{"formula": "γ-MgAgSb", "experimental value": "linear thermal expansion coefficient 21 10⁻⁶/K (300 to 693 K, high-temperature powder X-ray diffraction)", "xc": "LDA", "minimum optical phonon frequency ω_min at the Γ point (imaginary modes negative) [cm⁻¹]": 143.2, "coefficient of linear expansion at 300 K averaged over the three principal axes [×10⁻⁶ K⁻¹]": 15.10, "Grüneisen parameter at 300 K": 1.825, "constant-pressure heat capacity at 300 K [J/(mol K)]": 73.92, "S_298.15 [J/(mol K)]": 116.28}
{"formula": "fergusonite LaNbO4", "sg": "C2/c", "case": "at 8 GPa", "experimental value": "LaNbO4 (fergusonite, C2/c): linear thermal expansion coefficient 17.3 10⁻⁶/K (298 to 773 K, undoped, from unit cell expansion, HT-XRD)", "xc": "PBEsol", "minimum optical phonon frequency ω_min at the Γ point (imaginary modes negative) [cm⁻¹]": 122.0, "coefficient of linear expansion at 300 K averaged over the three principal axes [×10⁻⁶ K⁻¹]": 6.264, "Grüneisen parameter at 300 K": 1.276, "constant-pressure heat capacity at 300 K [J/(mol K)]": 115.26, "S_298.15 [J/(mol K)]": 115.20}
{"formula": "calcium fluoride (CaF2)", "sg": "Fm-3m, No. 225", "case": "pressure: 4 GPa", "experimental value": "CaF2 (CaF2 structure, Fm-3m) at ambient pressure: Grüneisen parameter 1.68 (thermodynamic); CaF2 (Fm-3m) at ambient pressure: heat capacity 66.6 J/(mol K) (Kodak Irtran 3); CaF2 (fluorite, Fm-3m) at ambient pressure: linear thermal expansion coefficient 18.9 10⁻⁶/K, standard entropy 68.87 J/(mol K) (298 K)", "xc": "PET-OMAD-S (machine-learned potential)", "minimum optical phonon frequency ω_min at the Γ point (imaginary modes negative) [cm⁻¹]": 281.2, "coefficient of linear expansion at 300 K averaged over the three principal axes [×10⁻⁶ K⁻¹]": 14.84, "Grüneisen parameter at 300 K": 1.686, "constant-pressure heat capacity at 300 K [J/(mol K)]": 66.03, "S_298.15 [J/(mol K)]": 64.83}
{"formula": "Nb3Sb", "sg": "Pm-3n", "experimental value": "Nb0.75Sb0.25 (alloy, Pm-3n): heat capacity 24.45 J/(mol K) (300 K, heat-pulse calorimetry)", "xc": "PET-OMAD-S (machine-learned potential)", "minimum optical phonon frequency ω_min at the Γ point (imaginary modes negative) [cm⁻¹]": 108.0, "coefficient of linear expansion at 300 K averaged over the three principal axes [×10⁻⁶ K⁻¹]": 8.023, "Grüneisen parameter at 300 K": 1.825, "constant-pressure heat capacity at 300 K [J/(mol K)]": 95.96, "S_298.15 [J/(mol K)]": 131.64}
{"formula": "indium gallium aluminum phosphide (InGa2AlP4)", "sg": "I-42m, No. 121", "xc": "PBEsol", "minimum optical phonon frequency ω_min at the Γ point (imaginary modes negative) [cm⁻¹]": 86.49, "coefficient of linear expansion at 300 K averaged over the three principal axes [×10⁻⁶ K⁻¹]": 4.013, "Grüneisen parameter at 300 K": 0.571, "constant-pressure heat capacity at 300 K [J/(mol K)]": 174.32, "S_298.15 [J/(mol K)]": 214.00}
{"formula": "gallium indium phosphide (GaIn2P3)", "sg": "P3m1, No. 156", "xc": "PET-OMAD-S (machine-learned potential)", "minimum optical phonon frequency ω_min at the Γ point (imaginary modes negative) [cm⁻¹]": 49.21, "coefficient of linear expansion at 300 K averaged over the three principal axes [×10⁻⁶ K⁻¹]": 3.698, "linear thermal expansion coefficient perpendicular to the c axis at 300 K [×10⁻⁶ K⁻¹]": 2.593, "c-axis coefficient of thermal expansion (CTE) at 300 K [×10⁻⁶ K⁻¹]": 5.909, "Grüneisen parameter at 300 K": 0.482, "constant-pressure heat capacity at 300 K [J/(mol K)]": 134.94}
{"formula": "loellingite FeAs2", "experimental value": "heat capacity 70.83 J/(mol K) (loellingite, 298 K), standard entropy 80.06 J/(mol K) (loellingite, 298 K)", "xc": "PBEsol", "minimum optical phonon frequency ω_min at the Γ point (imaginary modes negative) [cm⁻¹]": 128.4, "coefficient of linear expansion at 300 K averaged over the three principal axes [×10⁻⁶ K⁻¹]": 7.623, "Grüneisen parameter at 300 K": 1.428, "constant-pressure heat capacity at 300 K [J/(mol K)]": 67.92, "S_298.15 [J/(mol K)]": 76.05}
{"formula": "Al3NAs2", "sg": "I-4m2, No. 119", "xc": "PET-OMAD-S (machine-learned potential)", "minimum optical phonon frequency ω_min at the Γ point (imaginary modes negative) [cm⁻¹]": 83.73, "coefficient of linear expansion at 300 K averaged over the three principal axes [×10⁻⁶ K⁻¹]": 7.840, "Grüneisen parameter at 300 K": 1.085, "constant-pressure heat capacity at 300 K [J/(mol K)]": 126.48, "S_298.15 [J/(mol K)]": 138.96}
{"formula": "LaNi2Si2", "sg": "I4/mmm", "xc": "PET-OMAD-S (machine-learned potential)", "minimum optical phonon frequency ω_min at the Γ point (imaginary modes negative) [cm⁻¹]": 118.1, "coefficient of linear expansion at 300 K averaged over the three principal axes [×10⁻⁶ K⁻¹]": 12.10, "Grüneisen parameter at 300 K": 1.782, "constant-pressure heat capacity at 300 K [J/(mol K)]": 116.10, "S_298.15 [J/(mol K)]": 150.70}
{"formula": "lithium yttrium sulfide (LiYS2)", "sg": "R-3m, No. 166", "xc": "PBEsol", "minimum optical phonon frequency ω_min at the Γ point (imaginary modes negative) [cm⁻¹]": 165.2, "coefficient of linear expansion at 300 K averaged over the three principal axes [×10⁻⁶ K⁻¹]": 20.54, "linear thermal expansion coefficient perpendicular to the c axis at 300 K [×10⁻⁶ K⁻¹]": 16.08, "c-axis coefficient of thermal expansion (CTE) at 300 K [×10⁻⁶ K⁻¹]": 29.47, "Grüneisen parameter at 300 K": 1.623, "constant-pressure heat capacity at 300 K [J/(mol K)]": 94.40}
{"formula": "AlB2-type ScB2", "sg": "P6/mmm, No. 191", "case": "pressure: 20 GPa", "experimental value": "ScB2 (P6/mmm) at ambient pressure: linear thermal expansion coefficient 7.1 10⁻⁶/K (293 to 873 K, average over directions), linear thermal expansion coefficient 4.9 10⁻⁶/K (along c, 303 to 1373 K)", "xc": "PET-OMAD-S (machine-learned potential)", "minimum optical phonon frequency ω_min at the Γ point (imaginary modes negative) [cm⁻¹]": 481.0, "coefficient of linear expansion at 300 K averaged over the three principal axes [×10⁻⁶ K⁻¹]": 5.160, "linear thermal expansion coefficient perpendicular to the c axis at 300 K [×10⁻⁶ K⁻¹]": 3.312, "c-axis coefficient of thermal expansion (CTE) at 300 K [×10⁻⁶ K⁻¹]": 8.857, "Grüneisen parameter at 300 K": 1.432, "constant-pressure heat capacity at 300 K [J/(mol K)]": 44.88}
{"formula": "tetragonal SrMoO4", "experimental value": "linear thermal expansion coefficient 11.5 10⁻⁶/K (powder, 298 to 1273 K, high-temperature X-ray diffraction), Grüneisen parameter 1.034 (Hill average from single-crystal elastic constants, ultrasonic pulse), heat capacity 27.982 cal/(mol K) (298 K), standard entropy 128.9 J/(mol K) (tetragonal, 298 K)", "xc": "PET-OMAD-S (machine-learned potential)", "minimum optical phonon frequency ω_min at the Γ point (imaginary modes negative) [cm⁻¹]": 90.12, "coefficient of linear expansion at 300 K averaged over the three principal axes [×10⁻⁶ K⁻¹]": 12.60, "Grüneisen parameter at 300 K": 1.165, "constant-pressure heat capacity at 300 K [J/(mol K)]": 117.24, "S_298.15 [J/(mol K)]": 138.06}
{"formula": "CaAl2Si2-type BaMg2As2", "sg": "P-3m1", "xc": "PET-OMAD-S (machine-learned potential)", "minimum optical phonon frequency ω_min at the Γ point (imaginary modes negative) [cm⁻¹]": 91.12, "coefficient of linear expansion at 300 K averaged over the three principal axes [×10⁻⁶ K⁻¹]": 13.35, "linear thermal expansion coefficient perpendicular to the c axis at 300 K [×10⁻⁶ K⁻¹]": 14.49, "c-axis coefficient of thermal expansion (CTE) at 300 K [×10⁻⁶ K⁻¹]": 11.07, "Grüneisen parameter at 300 K": 1.260, "constant-pressure heat capacity at 300 K [J/(mol K)]": 119.65}
{"formula": "yttrium silver antimonide (YAgSb2)", "sg": "P4/nmm, No. 129", "xc": "PET-OMAD-S (machine-learned potential)", "minimum optical phonon frequency ω_min at the Γ point (imaginary modes negative) [cm⁻¹]": 56.29, "coefficient of linear expansion at 300 K averaged over the three principal axes [×10⁻⁶ K⁻¹]": 16.53, "Grüneisen parameter at 300 K": 1.988, "constant-pressure heat capacity at 300 K [J/(mol K)]": 100.16, "S_298.15 [J/(mol K)]": 171.68}
{"formula": "Ti3CdC", "sg": "Pm-3m", "xc": "PET-OMAD-S (machine-learned potential)", "minimum optical phonon frequency ω_min at the Γ point (imaginary modes negative) [cm⁻¹]": 159.2, "coefficient of linear expansion at 300 K averaged over the three principal axes [×10⁻⁶ K⁻¹]": 7.315, "Grüneisen parameter at 300 K": 1.364, "constant-pressure heat capacity at 300 K [J/(mol K)]": 105.55, "S_298.15 [J/(mol K)]": 121.30}
{"formula": "CaSiO3", "sg": "R-3c, No. 167", "experimental value": "CaSiO3 (phase not stated): standard entropy 82 J/(mol K) (298 K); CaSiO3 (wollastonite, P-1): linear thermal expansion coefficient 6.7 10⁻⁶/K (298 to 1073 K), heat capacity 86.5 J/(mol K) (292 to 324 K, mean over range)", "xc": "PBEsol", "minimum optical phonon frequency ω_min at the Γ point (imaginary modes negative) [cm⁻¹]": 120.7, "coefficient of linear expansion at 300 K averaged over the three principal axes [×10⁻⁶ K⁻¹]": 6.329, "Grüneisen parameter at 300 K": 0.609, "constant-pressure heat capacity at 300 K [J/(mol K)]": 91.20, "S_298.15 [J/(mol K)]": 99.70}
{"formula": "anti-CdI2-type Ta2C", "case": "pressure: 9 GPa", "experimental value": "Ta2C (P-3m1) at ambient pressure: linear thermal expansion coefficient 7.8 10⁻⁶/K, heat capacity 60.95 J/(mol K) (298.15 K)", "xc": "PET-OMAD-S (machine-learned potential)", "minimum optical phonon frequency ω_min at the Γ point (imaginary modes negative) [cm⁻¹]": 124.1, "coefficient of linear expansion at 300 K averaged over the three principal axes [×10⁻⁶ K⁻¹]": 4.969, "linear thermal expansion coefficient perpendicular to the c axis at 300 K [×10⁻⁶ K⁻¹]": 5.408, "c-axis coefficient of thermal expansion (CTE) at 300 K [×10⁻⁶ K⁻¹]": 4.090, "Grüneisen parameter at 300 K": 1.657, "constant-pressure heat capacity at 300 K [J/(mol K)]": 58.65}
{"formula": "α-Mg", "experimental value": "linear thermal expansion coefficient 26 10⁻⁶/K (hexagonal), linear thermal expansion coefficient 25.4 10⁻⁶/K (hcp, single crystal, in the basal plane), linear thermal expansion coefficient 27 10⁻⁶/K (hcp, along c, 288 to 308 K), Grüneisen parameter 1.42, heat capacity 24.72 J/(mol K) (298 K)", "xc": "PBEsol", "minimum optical phonon frequency ω_min at the Γ point (imaginary modes negative) [cm⁻¹]": 130.8, "coefficient of linear expansion at 300 K averaged over the three principal axes [×10⁻⁶ K⁻¹]": 22.55, "linear thermal expansion coefficient perpendicular to the c axis at 300 K [×10⁻⁶ K⁻¹]": 22.79, "c-axis coefficient of thermal expansion (CTE) at 300 K [×10⁻⁶ K⁻¹]": 22.05, "Grüneisen parameter at 300 K": 1.464, "constant-pressure heat capacity at 300 K [J/(mol K)]": 24.47}
{"formula": "Ga2PSb", "sg": "I-42d, No. 122", "xc": "PBEsol", "minimum optical phonon frequency ω_min at the Γ point (imaginary modes negative) [cm⁻¹]": 66.64, "coefficient of linear expansion at 300 K averaged over the three principal axes [×10⁻⁶ K⁻¹]": 5.368, "Grüneisen parameter at 300 K": 0.669, "constant-pressure heat capacity at 300 K [J/(mol K)]": 91.88, "S_298.15 [J/(mol K)]": 130.92}
{"formula": "LiInSe2", "sg": "R-3m", "experimental value": "LiInSe2 (Pna21): linear thermal expansion coefficient 9.97 10⁻⁶/K (303 to 703 K, variable-temperature powder XRD), linear thermal expansion coefficient 5.64 10⁻⁶/K (along c, 303 to 703 K, powder X-ray diffraction), heat capacity 95.08 J/(mol K) (295 K, calorimetry)", "xc": "PBEsol", "minimum optical phonon frequency ω_min at the Γ point (imaginary modes negative) [cm⁻¹]": 79.90, "coefficient of linear expansion at 300 K averaged over the three principal axes [×10⁻⁶ K⁻¹]": 23.27, "linear thermal expansion coefficient perpendicular to the c axis at 300 K [×10⁻⁶ K⁻¹]": 20.05, "c-axis coefficient of thermal expansion (CTE) at 300 K [×10⁻⁶ K⁻¹]": 29.70, "Grüneisen parameter at 300 K": 1.622, "constant-pressure heat capacity at 300 K [J/(mol K)]": 98.84}
{"formula": "dolomite-type MgB2SnO6", "experimental value": "linear thermal expansion coefficient 4.6 10⁻⁶/K (along a)", "xc": "PET-OMAD-S (machine-learned potential)", "minimum optical phonon frequency ω_min at the Γ point (imaginary modes negative) [cm⁻¹]": 211.4, "coefficient of linear expansion at 300 K averaged over the three principal axes [×10⁻⁶ K⁻¹]": 6.793, "Grüneisen parameter at 300 K": 1.060, "constant-pressure heat capacity at 300 K [J/(mol K)]": 157.3, "S_298.15 [J/(mol K)]": 133.2}
{"formula": "barium iridium phosphide (BaIr2P2)", "sg": "I4/mmm, No. 139", "xc": "PBEsol", "minimum optical phonon frequency ω_min at the Γ point (imaginary modes negative) [cm⁻¹]": 76.96, "coefficient of linear expansion at 300 K averaged over the three principal axes [×10⁻⁶ K⁻¹]": 9.064, "Grüneisen parameter at 300 K": 1.397, "constant-pressure heat capacity at 300 K [J/(mol K)]": 116.90, "S_298.15 [J/(mol K)]": 166.95}
{"formula": "lutetium copper silicide (LuCu2Si2)", "sg": "I4/mmm, No. 139", "xc": "PET-OMAD-S (machine-learned potential)", "minimum optical phonon frequency ω_min at the Γ point (imaginary modes negative) [cm⁻¹]": 88.34, "coefficient of linear expansion at 300 K averaged over the three principal axes [×10⁻⁶ K⁻¹]": 9.928, "Grüneisen parameter at 300 K": 1.387, "constant-pressure heat capacity at 300 K [J/(mol K)]": 114.20, "S_298.15 [J/(mol K)]": 155.00}
{"formula": "fluorite-type PbF2", "case": "pressure: 20 GPa", "experimental value": "PbF2 (beta, Fm-3m) at ambient pressure: standard entropy 114.43 J/(mol K); PbF2 (cubic, Fm-3m) at ambient pressure: heat capacity 73.8 J/(mol K) (282 K); PbF2 (fluorite, Fm-3m) at ambient pressure: Grüneisen parameter 0.8 (low-temperature limit); PbF2 (β, Fm-3m) at ambient pressure: linear thermal expansion coefficient 29 10⁻⁶/K (300 K)", "xc": "PBEsol", "minimum optical phonon frequency ω_min at the Γ point (imaginary modes negative) [cm⁻¹]": 205.0, "coefficient of linear expansion at 300 K averaged over the three principal axes [×10⁻⁶ K⁻¹]": 4.273, "Grüneisen parameter at 300 K": 0.803, "constant-pressure heat capacity at 300 K [J/(mol K)]": 67.89, "S_298.15 [J/(mol K)]": 92.04}